{"formula": "OZn", "sg": "#160", "case": "substitutional N on the O site (N_O) (site 3 of 4), with 25% nitrogen", "xc": "DD-r2SCANH", "remark": "doubtful", "theoretical largest gap near E_F [eV]": 0.883, "net magnetic moment of the simulation cell (spin only) [Bohr magnetons]": 0.360, "maximum local spin moment [Bohr magnetons]": 0.230, "expt.": "undoped OZn (adamantine, P63mc): band gap = 3.3 eV (300 K)"}
{"formula": "BaGeMg3N4", "sg": "#8", "xc": "r2SCAN shifted to the HSE06 gap", "theoretical absorption onset relative to the band gap [eV]": 0.13, "threshold energy for direct absorption of 10 per micrometer [eV]": 3.51, "direct absorption coefficient at 589 nm [per μm]": 0.00, "limiting efficiency of a 0.5-micrometre-thick solar cell based on the direct absorption spectrum [%]": 6.7}
{"formula": "CuHgI3", "sg": "#12", "xc": "r2SCAN+rVV10", "average net Bader charge per Cu atom [e]": 0.38, "average net Bader charge per Hg atom [e]": 0.42, "average net Bader charge per I atom [e]": -0.27}
{"formula": "Sr2CuO2Cl", "sg": "R-3m", "xc": "PET-MAD-S 1.6+D3(BJ) (machine-learned potential)", "compression modulus [GPa]": 57}
{"formula": "stibnite (S3Sb2)", "xc": "r2SCAN+rVV10", "shear modulus [GPa]": 16.8, "Young modulus [GPa]": 42.2, "Poisson coefficient": 0.25, "mass per unit volume [g cm⁻³]": 4.56, "bulk modulus [GPa]": 25.1, "Ranganathan–Ostoja-Starzewski anisotropy index": 1.7, "expt.": "density = 4.63 g/cm³ (stibnite, calculated from X-ray cell), bulk modulus = 27.2 GPa (300 K, synchrotron powder XRD)"}
{"formula": "Cs2PbS4Th", "sg": "#10", "xc": "r2SCAN+rVV10", "elastic stiffness constant C11 [GPa]": 71.4, "elastic stiffness constant C12 [GPa]": 23.5, "elastic stiffness constant C13 [GPa]": 26.4, "elastic stiffness constant C22 [GPa]": 75.8, "elastic stiffness constant C23 [GPa]": 26.2, "elastic stiffness constant C33 [GPa]": 70.2}
{"formula": "SrNb8O14", "sg": "Pbam", "case": "interstitial H", "xc": "the study of a defect in HSE06 (with r2SCAN's lattice and size correction)", "HSE06 formation energy of H_i⁺ at the VBM (H2 gas reference) [eV]": -0.83}
{"formula": "B2MnNb", "sg": "#62", "xc": "r2SCAN", "elastic stiffness constant C44 [GPa]": 194, "elastic stiffness constant C55 [GPa]": 132, "elastic stiffness constant C66 [GPa]": 205}
{"formula": "Au2In2Sr", "sg": "#62", "xc": "r2SCAN", "colour parameter L*": 84, "CIE a*": 0.00, "b* coordinate in CIELAB colour space": 14, "CIELAB chroma C*": 14}
{"formula": "Al5GaP5As", "sg": "P1", "xc": "HSE06", "cell length a [Å]": 5.507, "lattice parameter b [Å]": 6.745, "unit-cell parameter c [Å]": 7.790, "mass per unit volume [g cm⁻³]": 2.878, "mean nearest-neighbor separation [Å]": 2.376}
{"formula": "C10H10N4O", "sg": "P-1", "xc": "r2SCAN+rVV10", "E_f [eV per atom]": -0.08}
{"formula": "Al6SSe5", "sg": "#156", "case": "1 GPa", "xc": "r2SCAN+D4", "directionally averaged hole effective mass (harmonic mean) [m_0]": 0.479}
{"formula": "perovskite CaO3Sn", "case": "absolute temperature 300 K", "xc": "r2SCAN", "κ_ph ∥ a [W/mK]": 6.5, "b-axis lattice thermal conductivity [W/mK]": 6.9, "lattice thermal conductivity along [001] [W/mK]": 6.8, "expt.": "thermal conductivity = 0.0333 W/(cm K), or 3.33 W/(m K) (338.6 K, specimen density 5.08 g/cm3, 0.57% water absorption), thermal conductivity = 0.0302 W/(cm K) (317.9 K, specimen density 5.08 g/cm3, 0.57% water absorption, second run)"}
{"formula": "SiO2–Al2O3–Y2O3 glass (83.7 mol% SiO2, 9.9 mol% Al2O3, 6.4 mol% Y2O3)", "xc": "r2SCAN", "remark": "a learned potential made the glass", "form. energy [eV per atom]": -3.028}
{"formula": "S4Te2Zr3", "sg": "#156", "case": "ε_biax = -3% in the (0001) plane", "xc": "r2SCAN+D3(BJ)", "min. optical phonon freq. at Γ (imag. as negative) [1/cm]": 21.40}
{"formula": "Ca2LiPuTe4", "sg": "#10", "xc": "HSE06", "theoretical smallest valence-to-conduction band separation at the same k-point [eV]": 1.43}
{"formula": "AgCu3S2", "sg": "#72", "xc": "r2SCAN + spin-orbit coupling", "spin splitting of the valence band [meV]": 0.00, "α (VB spin splitting) [eV Å]": 0.00, "conduction-band spin splitting Δ_c [meV]": 0.00, "SOC-induced spin-splitting parameter α (conduction band) [eV Å]": 0.00}
{"formula": "Al2GeMn3", "sg": "#65", "xc": "r2SCAN", "mass per unit volume [g cm⁻³]": 5.81, "energy relative to the most stable decomposition products [meV per atom]": 20, "E_coh per atom [eV per atom]": 3.71, "N(E_F) [per eV per atom]": 0.42}
{"formula": "MgMnSc2", "sg": "#123", "xc": "r2SCAN", "ρλ along the worst axis [×10⁻¹⁶ Ω m²]": 15.5, "degree of spin polarization of the current [%]": 58}
{"formula": "Ag5Al2Ba", "sg": "#71", "xc": "r2SCAN", "Ba 5d projected DOS at the Fermi level (states/eV per Ba atom)": 0.71, "Ag 4d projected DOS at the Fermi level (states/eV per Ag atom)": 0.055, "Al 3p projected DOS at the Fermi level (states/eV per Al atom)": 0.72}
{"formula": "kröhnkite-type Na2Cd(SeO4)2·2H2O", "xc": "r2SCAN", "electron effective mass m* [m_0]": 0.49}
{"formula": "Ag3NbO4", "sg": "#31", "xc": "r2SCAN + spin-orbit coupling", "r²SCAN bandgap including SOC [eV]": 1.46}
{"formula": "AgCaLaSeTe2", "sg": "#63", "xc": "r2SCAN+rVV10", "average volume per atom [Å³/atom]": 29.1}
{"formula": "Nb2Si2Ta", "sg": "#127", "xc": "r2SCAN", "remark": "metallic, and in good metals electrons carry most of the heat", "electronic heat conductivity λ_e at 300 K by the Wiedemann–Franz–Lorenz law [W/mK]": 16, "bulk-to-shear modulus ratio": 1.66, "compressional wave velocity [km s⁻¹]": 6.53, "transverse speed of sound [km s⁻¹]": 3.78, "average speed of sound [km s⁻¹]": 4.19, "T_D [K]": 498, "minimum lattice thermal conductivity [W/mK]": 1.2}
{"formula": "AgTi2(PO4)3", "sg": "R-3c", "case": "holes", "xc": "r2SCAN + spin-orbit coupling", "Seebeck coefficient (1e+18 cm⁻³ doping, 600 K) [uV/K]": 776, "Seebeck coefficient (1e+19 cm⁻³ doping, 600 K) [uV/K]": 577, "Seebeck coefficient (1e+20 cm⁻³ doping, 600 K) [uV/K]": 380, "Seebeck coefficient (1e+21 cm⁻³ doping, 600 K) [uV/K]": 188}
{"formula": "scheelite LuO4V", "case": "native O interstitial (O_i)", "xc": "HSE06", "(+/2+) level relative to the valence band maximum [eV]": 0.76, "(+/2+) level's depth below the conduction band minimum [eV]": 3.41, "(0/+) level relative to the valence band maximum [eV]": 1.14, "(0/+) level's depth below the conduction band minimum [eV]": 3.04, "(2-/0) level relative to the valence band maximum [eV]": 2.98, "(2-/0) level's depth below the conduction band minimum [eV]": 1.20}
{"formula": "BaCrCuSe3", "sg": "#11", "case": "absolute temperature 300 K", "xc": "r2SCAN", "50% thermal conductivity accumulation frequency [1/cm]": 35, "90% thermal conductivity accumulation frequency [1/cm]": 102}
{"formula": "Cu2La3Pt7", "sg": "#166", "xc": "r2SCAN", "average net Bader charge per La atom [e]": 1.61, "average net Bader charge per Pt atom [e]": -0.73, "average net Bader charge per Cu atom [e]": 0.15}
{"formula": "AlCuMg14O16", "sg": "#47", "case": "electrons in the conduction band", "xc": "r2SCAN + spin-orbit coupling", "Seebeck coefficient (1e+18 cm⁻³ doping, 300 K) [uV/K]": -369, "Seebeck coefficient (1e+19 cm⁻³ doping, 300 K) [uV/K]": -182, "Seebeck coefficient (1e+20 cm⁻³ doping, 300 K) [uV/K]": -53}
{"formula": "GaHf2Ni4Zn", "sg": "#164", "xc": "OFR2", "D(E) averaged from about 0.4 eV below to about 0.4 eV above E_F [states/eV per atom]": 0.581}
{"formula": "GaIn2N3Sc9", "sg": "#164", "xc": "LDA", "remark": "doubtful: it includes the strain energy of another functional's geometry", "E_f [eV per atom]": -1.45}
{"formula": "SmOF", "sg": "R-3m", "case": "F vacancy, in the growth that favours it most", "xc": "r2SCAN with HSE06 band edges", "remark": "further charges may be stable", "E_f(q = +1, E_F = E_VBM) [eV]": -4.26, "E_f(q = -1, E_F = E_VBM) [eV]": 5.91}